Measurements on BN (cubic, F-43m) at ambient pressure find a band gap of 6.4 eV. We ran DFT (r2SCAN) on c-BN (at 6 GPa) and found that its calculated band gap is 5.00 eV. We ran hybrid DFT (HSE06) on SnHgTl2Te4 [I-42m] and found that its calculated band gap is 0.46 eV. When Pb3O2(TeO3) [Cmc21] is calculated with DFT (PBE), the calculated band gap is 2.41 eV. When Al2InN3 [I-4m2] (-4.5% biaxial strain in the (001) plane, other dimensions held) is calculated with GLLB-SC, the calculated band gap is 3.61 eV. In the lab, unstrained BP (F-43m) shows a band gap of 2.0 eV (300 K). We ran hybrid DFT (HSE06) on wurtzite BP (-3.6% biaxial strain in the (11-20) plane, other dimensions held) and found that its calculated band gap is 1.00 eV. Experiment gives unstrained CdS (P63mc) a band gap of 2.42 eV. When CdS [P63mc] (on the lattice of CdSe) is calculated with DFT (r2SCAN), the calculated band gap is 1.33 eV. As measured, Li2GeO3 (Cmc21) has an optical gap of 6.0 eV. We ran hybrid DFT (HSE06) on Li2GeO3 [Cmc21] and found that its calculated band gap is 5.70 eV. Experiment gives BiPdY (F-43m) a band gap of 0.1 eV (4.6 K, scanning tunnelling spectroscopy). We ran r2SCAN+rVV10 on half-Heusler BiPdY and found that its calculated band gap is 0.19 eV. As measured, MgCl2 (R-3m) has a band gap of 9.2 eV. When MgCl2 [P42/mnm] is calculated with DFT (r2SCAN), the calculated band gap is 5.54 eV. In the lab, TaKO3 (Pm-3m) shows a band gap of 3.4 eV. We ran DFT (r2SCAN) on cubic TaKO3 and found that its calculated band gap is 2.63 eV. When In4Pd [P4/mcc] is calculated with r2SCAN+rVV10, the calculated band gap is 0.00 eV. When Na3YF6 [Pc] is calculated with hybrid DFT (HSE06), the calculated band gap is 8.89 eV. We ran DFT (PBE) on AlLuO3 [R3c] and found that its calculated band gap is 5.02 eV. When PuAsSe [P4/nmm] is calculated with hybrid DFT (HSE06), the calculated band gap is 0.39 eV. We ran DFT (PBE) on Al2GaIn3P2As4 [P1] and found that its calculated band gap is 0.73 eV. Experimentally, unstrained ScCu (CsCl type, Pm-3m) has a band gap of 0 eV (a metal, no gap). When B2 ScCu [Pm-3m] (on the lattice of ScPt) is calculated with DFT (PBEsol), the calculated band gap is 0.00 eV. Measurements on In0.5Ga0.5N (alloy, wurtzite, P63mc) find a band gap of 1.75 eV (film, 295 K, optical absorption). When ordered In0.5Ga0.5N [P-4m2] is calculated with DFT (PBEsol), the calculated band gap is 0.27 eV. When NaRbSiF6 [P42/mmc] is calculated with hybrid DFT (HSE06), the calculated band gap is 9.53 eV. We ran hybrid DFT (HSE06) on CH5B5 [P-1] and found that its calculated band gap is 6.88 eV. In experiments on PbO (phase not stated), the band gap is 2.8 eV. When PbO [R3m] is calculated with hybrid DFT (HSE06), the calculated band gap is 0.76 eV. We ran DFT (r2SCAN) on PdIr2Hf [P4/mmm] and found that its calculated band gap is 0.00 eV. We ran PBEsol+D3(BJ) on ordered GaP0.5Sb0.5 [P-4m2] and found that its calculated band gap is 0.23 eV. We ran RPBE on SrI2 [Fm-3m] and found that its calculated band gap is 3.63 eV. In experiments on Ga5CoLu (P4/mmm), the band gap is 0 eV (a metal, no gap). When Ga5CoLu [P4/mmm] is calculated with DFT (PBEsol), the calculated band gap is 0.00 eV. We ran DFT (r2SCAN) on NbLaTlKO5 [P4/nmm] and found that its calculated band gap is 2.81 eV. Experimentally, NaCl (Fm-3m) has a band gap of 8.6 eV (298 K). We ran HSE06@PBE on halite (NaCl) and found that its calculated band gap is 6.48 eV. In the lab, PbSe (Fm-3m) shows a band gap of 0.26 eV (295 K, optical absorption edge). When rock salt PbSe is calculated with GW (G0W0@PBEsol), the calculated band gap is 0.59 eV. When ZnCaGe [Pnma] is calculated with hybrid DFT (HSE06), the calculated band gap is 0.00 eV. When WVHfC2 [R3m] is calculated with DFT (PBEsol), the calculated band gap is 0.00 eV. We ran GW (G0W0@PBE) on Li2Se [Fm-3m] (on the lattice of Li2S) and found that its calculated band gap is 4.22 eV. When Ga5IrTi3H [P-6] (no spin) is calculated with DFT (r2SCAN), the calculated band gap is 0.00 eV. In experiments on PbClF (P4/nmm), the band gap is 5.2 eV (single crystal, reflection spectroscopy). We ran hybrid DFT (HSE06) on PbClF [P-6m2] and found that its calculated band gap is 3.97 eV.